BaCu2P4 [I4/mmm, tetragonal] by MACE-MPA-0 (machine-learned potential) -> lowest optical phonon at the zone centre (negative if imaginary) 44.88 cm⁻¹
Hf2SnSiO8 [Cmm2] by PET-OMat-S (machine-learned potential) -> lowest optical phonon at the zone centre (negative if imaginary) 63.58 cm⁻¹
HfCrC [P3m1] by DFT-r2SCAN -> lowest optical phonon at the zone centre (negative if imaginary) 182.7 cm⁻¹
Fe7Pb [I4/mmm, tetragonal] by PET-OMat-S (machine-learned potential) -> lowest optical phonon at the zone centre (negative if imaginary) 102.6 cm⁻¹
LaN4Zr3 [Pm-3m, cubic] by PET-OMAD-S (machine-learned potential) -> lowest optical phonon at the zone centre (negative if imaginary) -39.72 cm⁻¹
As2B4PSb [R3m, rhombohedral] by DFT-PBEsol -> lowest optical phonon at the zone centre (negative if imaginary) 89.72 cm⁻¹, mean electronic relative permittivity 10.23, long-wavelength refractive index (mean over directions) 3.199
Pt2SSe5Zr [P3m1, trigonal], +2.25% uniaxial strain along [0001] by r²SCAN+D3(BJ) -> lowest optical phonon at the zone centre (negative if imaginary) 21.81 cm⁻¹
rutile VO2 [P42/mnm], -0.75% biaxial strain in the (110) plane by DFT-HSE06 (remark: doubtful: the result may have an error that comes from the set-up or the analysis) -> lowest optical phonon at the zone centre (negative if imaginary) -377.7 cm⁻¹
BMg3N3 [P4/mmm, tetragonal], -1% biaxial strain in the (001) plane by DFT-r2SCAN -> lowest optical phonon at the zone centre (negative if imaginary) 152.8 cm⁻¹, mean lattice thermal conductivity at 300 K 21.16 W/(m K), lattice thermal conductivity across the c axis at 300 K 23.98 W/(m K), mean lattice thermal conductivity at 300 K with a single isotope of each element 21.90 W/(m K)
Ga2AlBN4 [P-42m], +0.75% biaxial strain in the (001) plane by DFT-r2SCAN -> lowest optical phonon at the zone centre (negative if imaginary) 212.1 cm⁻¹, mean lattice thermal conductivity at 300 K 72.86 W/(m K), lattice thermal conductivity across the c axis at 300 K 78.26 W/(m K), lattice thermal conductivity along the c axis at 300 K 62.05 W/(m K), mean lattice thermal conductivity at 300 K with a single isotope of each element 77.97 W/(m K)
Ta2TiMo3 [P4/mmm] by PET-OMat-S (machine-learned potential) -> lowest optical phonon at the zone centre (negative if imaginary) 57.99 cm⁻¹
F2Fe2OS2Sr2 [I4/mmm, tetragonal] by DFT-r2SCAN -> lowest optical phonon at the zone centre (negative if imaginary) 65.25 cm⁻¹
FeTa5 [P4/mmm, tetragonal] by DFT-r2SCAN -> lowest optical phonon at the zone centre (negative if imaginary) 65.85 cm⁻¹
As2CsK2Rb3 [P3m1, trigonal], +1% uniaxial strain along [0001] by DFT-PBEsol -> lowest optical phonon at the zone centre (negative if imaginary) 38.04 cm⁻¹
Al2SSe [R3m, rhombohedral] by PBEsol+D3 -> lowest optical phonon at the zone centre (negative if imaginary) 74.48 cm⁻¹
F3O4PSn3 [R3, rhombohedral] by DFT-r2SCAN -> lowest optical phonon at the zone centre (negative if imaginary) 61.21 cm⁻¹, mean electronic relative permittivity 3.372, long-wavelength refractive index (mean over directions) 1.836, birefringence (extraordinary less ordinary index) -0.005 [measured: size of the birefringence 0.027 (at 546 nm, polarizing microscope with Berek compensator)]
LaMgNi2P2 [P-3m1, trigonal], -1.5% biaxial strain in the (11-20) plane, other dimensions held by DFT-HSE06 -> lowest optical phonon at the zone centre (negative if imaginary) 124.5 cm⁻¹
Cd3Hg2S4Te [Imm2, orthorhombic] by PET-MAD-S 1.6 (machine-learned potential) -> lowest optical phonon at the zone centre (negative if imaginary) 21.98 cm⁻¹
Cu3V [I4/mmm, tetragonal], on the lattice of VNi3 by DFT-HSE06 -> lowest optical phonon at the zone centre (negative if imaginary) 220.6 cm⁻¹
CdHgSe2 [Cm, monoclinic], -0.75% biaxial strain in the (001) plane by DFT-PBEsol -> lowest optical phonon at the zone centre (negative if imaginary) 20.72 cm⁻¹
TiGe2 [I4/mmm], on the lattice of WGe2 by SOGGA11 -> lowest optical phonon at the zone centre (negative if imaginary) 148.7 cm⁻¹
MgO2Sr [P3_121, trigonal], on the lattice of BaMgO2 by rigid-ion Morse (force field) -> lowest optical phonon at the zone centre (negative if imaginary) 32.25 cm⁻¹
tellurantimony (Sb2Te3), +3.6% shear strain between [11-20] and [0001] by r²SCAN+D3(BJ) -> lowest optical phonon at the zone centre (negative if imaginary) 45.68 cm⁻¹
Au5Ni [C2/m, monoclinic] by EAM (force field) (remark: doubtful: it relaxed to a cell whose proportions differ from the given one's by over 8%) -> lowest optical phonon at the zone centre (negative if imaginary) 53.40 cm⁻¹
AsNbO6Sn [P312, trigonal] by SOGGA -> lowest optical phonon at the zone centre (negative if imaginary) -121.1 cm⁻¹
Ni2AgCu2 [I4mm] by EAM (force field) -> lowest optical phonon at the zone centre (negative if imaginary) 75.87 cm⁻¹
FeHf2Mn3 [R-3m, rhombohedral] by DFT-PBEsol -> lowest optical phonon at the zone centre (negative if imaginary) 139.8 cm⁻¹
ZrZn3 [Pm-3m] by DFT-PBEsol -> lowest optical phonon at the zone centre (negative if imaginary) 111.0 cm⁻¹
BiKSe2 [R3m, rhombohedral], at 3 GPa by DFT-PBEsol -> lowest optical phonon at the zone centre (negative if imaginary) 78.67 cm⁻¹, mean electronic relative permittivity 9.386, long-wavelength refractive index (mean over directions) 3.064
In3Zr [I4/mmm, tetragonal] by HSEsol -> lowest optical phonon at the zone centre (negative if imaginary) 82.10 cm⁻¹
chalcopyrite AgGaTe2, -0.75% uniaxial strain along [110] by MACE-MPA-0 (machine-learned potential) -> lowest optical phonon at the zone centre (negative if imaginary) 33.56 cm⁻¹
Ag4ScTi3 [I4mm, tetragonal] by DFT-PBEsol -> lowest optical phonon at the zone centre (negative if imaginary) 69.85 cm⁻¹